Ba3Lu2O6 [I4/mmm]; HSE06; computed direct gap E_g^dir 3.87 eV
MnBa2Br6 [P21/c, no. 14]; HSE06; computed direct gap E_g^dir 4.75 eV
alpha-Al2O3 [R-3c]; HSE06; computed direct gap E_g^dir 8.10 eV [lab value: band gap 8.7 eV (α, single crystal)]
GaY3O6 [Cmc21, no. 36]; HSE06; computed direct gap E_g^dir 5.57 eV; computed E_g^SOC 5.44 eV [lab value: band gap 5.49 eV (powder, UV-visible absorption)]
C9H11NO5S [P21]; HSE06; computed direct gap E_g^dir 5.44 eV; computed E_g^SOC 5.42 eV
Ru2MgO6 [P42/mnm, no. 136]; HSE06; computed direct gap E_g^dir 1.45 eV
Ce5C2Br9 [Pnma, no. 62]; HSE06; computed direct gap E_g^dir 2.64 eV
cobalt thiogallate [I-42m, no. 121]; HSE06; computed direct gap E_g^dir 3.20 eV